Simulation summary

According to Boltzmann equation in r²SCAN+rVV10, AlBeCdCuTe₄ (space group I4̄, tetragonal) (temperature: 300) has an average lattice thermal conductivity at 300 K (r2SCAN+rVV10) of 7.5 W/mK, a minimum over directions of the lattice thermal conductivity κl at 300 K from r2SCAN Boltzmann transport of 7.07 W/mK, a κph anisotropy ratio (max/min, 300 K, r2SCAN-BTE) of 1.10, an average relative linewidth ⟨Γ/ω⟩ at 300 K from the r2SCAN phonon Boltzmann equation of 0.99 % and a relative coherence contribution to the lattice thermal conductivity at 300 K (BTE, r2SCAN) of 0.73 %.
According to r²SCAN+rVV10, the (001) surface of C22H20CuN4O6 (space group P-1) (ending in H (out of CH) over O, H, CN (out of C2N), C, H, C, C (out of C2N), H, C (out of CH) and H) has a surface energy of 0.18 J m⁻².
According to GW (G₀W₀@HSE06), LiBaP (space group P63/mmc) has a computed lowest direct bandgap of 2.003 eV.
According to GGA-PBEsol, a neutral Ni-on-Rh antisite in Mg3Rh2NiIn3 (space group P-62m) (27-atom cell) has a density of electronic states g(E) within roughly 0.4 eV on either side of the Fermi level of 0.476 states/eV per atom.
At the r²SCAN level, the (0001) surface plane of AgDyPb (space group P6₃mc, hexagonal) (terminated by Ag over Pb) shows an E_vac − EF of 4.73 eV.
According to PBE0, a complex of substitutional carbon on the oxygen site and substitutional titanium on the indium site in bixbyite indium sesquioxide (remark: C_O–Ti_In(+7) has rearranged away from the named sites; the host may rearrange around C_O–Ti_In(+7); C_O–Ti_In(+7) may not be converged; the host may rearrange around C_O–Ti_In(+5); C_O–Ti_In(+5) may not be converged) has an ε(+7/+5) − Ev of 1.53 eV.
At the r²SCAN+rVV10 level, AsAuBaSr (space group F4̄3m, cubic) shows a mass density of 7.08 g cm⁻³, an energy relative to competing phases of 44 meV/atom and an energy of cohesion of 3.86 eV atom⁻¹.
According to r²SCAN, CuHfPtSc (space group F4̄3m, cubic) has a CIELAB lightness L* of 66, an a* (CIELAB colour) of 13, a colour coordinate b* of 12 and a chroma C* of 18.
According to r²SCAN+rVV10 with HSE06 band edges, substitutional cobalt on the strontium site in As₂BaSr₂ (space group P3̄m1, trigonal) has an emission FWHM at 300 K for hole capture in charge state -1 of 0.30 eV.
At the PBEsol+DMFT level, MoNb₂Ti (space group P4/mmm, tetragonal) shows a largest screened d-shell local moment in the paramagnetic phase of 0.247 μB, a largest instantaneous d-shell magnetic moment of 1.750 μB and a quasiparticle mass renormalisation of 1.156.
At the r²SCAN level, IrSc₂Zn (space group P4/mmm, tetragonal) shows a small-sphere absorption in water over the 400–700 nm range of 17 μm²/μm³ and a small-sphere absorption in water over the 700–1350 nm range of 7.1 μm²/μm³.
At the r²SCAN+U level, Cl₆Hg₃NpSe₂ (space group C2/m, monoclinic) shows a Vzz(Se) of -23.5 ×10²¹ V/m² and an EFG asymmetry parameter η at the Se site of 0.51.
According to r²SCAN+U, BaMo2(P2O7)2 (space group C2/c) (remark: without LO-TO splitting) has an ω_max(Γ) of 1235 1/cm.
At the HSE06+SOC level, positive charge carriers (holes) in permingeatite (Cu₃SbSe₄) shows a thermopower at 300 K for a doping level of 1e+18 cm⁻³ of -9 μV K⁻¹, a thermopower at 300 K for a doping level of 1e+19 cm⁻³ of -4 μV K⁻¹, a thermopower at 300 K for a doping level of 1e+20 cm⁻³ of 48 μV K⁻¹ and a thermopower at 300 K for a doping level of 1e+21 cm⁻³ of 47 μV K⁻¹.
At the r²SCAN level, GaRuSc₂ (space group P4/mmm, tetragonal) shows an unscreened Drude plasma frequency ħω_p of 4.71 eV, a smallest principal value of unscreened ħω_p of 4.27 eV, a lowest plasmon frequency of 14.45 eV, a solar-weighted absorptance of an optically thick sample of 45 %, a daylight transmission at 10 nm thickness of 26 % and a hyperbolic window width of 0.00 eV.
At the r²SCAN level, Rh₄Si₄Sr₃ (space group I4̄3m, cubic) shows a reflectance at 450 nm of 41 %, a reflectance at 550 nm of 39 %, a reflectance at 633 nm of 47 % and a reflectance at 650 nm of 46 %.
According to r²SCAN, AgF₅Rh (space group C2/c, monoclinic) has an Ag 4d orbital occupancy per atom of 9.7, a centroid of the occupied Ag 4d PDOS (E_VBM = 0) of -1.18 eV, a Rh 4d orbital occupancy per atom of 6.7, a centroid of the occupied Rh 4d PDOS (E_VBM = 0) of -3.28 eV, a F 2p orbital occupancy per atom of 5.5 and a centroid of the occupied F 2p PDOS (E_VBM = 0) of -4.33 eV.
At the r²SCAN+rVV10 level, Hf₄Pt₅S₂₀Sn (space group P2/m, monoclinic) shows a bulk elastic modulus of 44 GPa.
According to r²SCAN, Ag₃Bi (space group P6₃/mmc, hexagonal) has an electronic density of states at the Fermi level N(EF) of 0.27 per eV per atom.
According to r²SCAN+rVV10, RbAuBrCl2 (space group C2/m) has a mean Bader effective charge QB of Rb of 0.88 e, a mean Bader effective charge QB of Au of 0.54 e, a mean Bader effective charge QB of Br of -0.47 e and a mean Bader effective charge QB of Cl of -0.47 e.
At the DD-r²SCANH level, AlN (aluminium nitride) (space group Fmm2, orthorhombic) shows a computed lowest direct bandgap of 3.943 eV. Experiment gives AlN (F-43m) a smallest direct gap of 5.93 eV (film, spectroscopic ellipsometry).
According to r²SCAN, Au₂GaPd₆ (space group P4₂/mnm, tetragonal) has a small-sphere absorption in water over the 400–700 nm range of 20 μm²/μm³ and a small-sphere absorption in water over the 700–1350 nm range of 4.9 μm²/μm³.
At the r²SCAN+U level, NiO₉Ru₂Sr₃ (space group P3̄m1, trigonal) shows a Ni 3d orbital occupancy per atom of 8.1, a centroid of the occupied Ni 3d PDOS (E_VBM = 0) of -3.38 eV, a Ru 4d orbital occupancy per atom of 5.6, a centroid of the occupied Ru 4d PDOS (E_VBM = 0) of -4.52 eV, an O 2p orbital occupancy per atom of 5.1 and a centroid of the occupied O 2p PDOS (E_VBM = 0) of -3.09 eV.
At the r²SCAN level, CrN₂ (chromium dinitride) (space group P6₃/mmc, hexagonal) shows a cell volume per atom of 7.8 Å³ per atom.
At the r²SCAN level, Ir₂Mg₂PtY₃Zn (space group Amm2, orthorhombic) shows a mean Bader effective charge QB of Y of 1.67 e, a mean Bader effective charge QB of Mg of 1.47 e, a mean Bader effective charge QB of Ir of -2.61 e, a mean Bader effective charge QB of Pt of -2.70 e and a mean Bader effective charge QB of Zn of -0.03 e.
At the r²SCAN level, Pd₂Te (space group I4/mmm, tetragonal) shows an unscreened plasma frequency of 6.69 eV, a √⟨v_F²⟩ of 8.04 ×10⁵ m/s, a bulk resistivity × electron mean free path of 8.97 ×10⁻¹⁶ Ω m², a minimum unscreened plasma frequency of 6.51 eV, a max. plasma freq. of 7.04 eV and a ρλ product along the best axis of 8.09 ×10⁻¹⁶ Ω m².
At the r²SCAN level, AlAu₂Mg (space group P4/mmm, tetragonal) shows a reflectance at 450 nm of 84 %, a reflectance at 550 nm of 83 %, a reflectance at 633 nm of 80 % and a reflectance at 650 nm of 80 %.
According to r²SCAN, the (010) surface plane of CoGeTe (space group Pbca, orthorhombic) (terminated by Ge over Co) has an E_vac − EF of 4.78 eV.
At the mBEEF level, SrMgZn2H4F4 (space group Cmmm) (remark: doubtful: it includes the strain energy of another functional's geometry) shows a SrMgZn₂F₈–SrMgZn₂H₈ mixing energy (Cmmm endmembers as reference) of -27.04 meV/atom.
According to optB88-vdW, GeHfTa (space group Fmmm, orthorhombic) (remark: doubtful: it includes the strain energy of another functional's geometry) has a formation enthalpy of -0.41 eV atom⁻¹.
At the r²SCAN+rVV10 level, C₅H₆O₆U (space group P2₁/c, monoclinic) shows a C46 of 3.9 GPa.
At the r²SCAN with HSE06 band edges level, substitutional lithium on the zinc site in Ruddlesden-Popper F₇K₃Zn₂ (under the most favorable growth conditions for the defect) (remark: further charges may be stable) shows a formation energy (charge 0, Fermi level at VBM) of 0.10 eV and a formation energy (charge -1, Fermi level at VBM) of 1.74 eV.